Calculated properties

Task: estimate the vdW-DF3-opt2 result for NaLiO [P63/mmc].
Answer: cell volume per atom 10.5 A^3/atom

Task: estimate the PET-OMat-S (machine-learned potential) result for antifluorite sodium selenide [Fm$\bar{3}$m, cubic] (under 2 GPa pressure).
Answer: cell volume per atom 24.9 A^3/atom
Measurements on Na2Se (Fm-3m) at ambient pressure find a volume of 26.31 Å³/atom (diffraction).

Q: What does r²SCAN+rVV10 give for ZnN$_{2}$H$_{4}$Te [P2$_{1}$, monoclinic]?
A: The cell volume per atom is 12.8 A^3/atom.
In experiments on it, the volume is 13.15 Å³/atom (293 K, diffraction).

Task: estimate the HSE06 result for AgInAt$_{2}$ [I4/mcm, tetragonal].
Answer: cell volume per atom 36.3 A^3/atom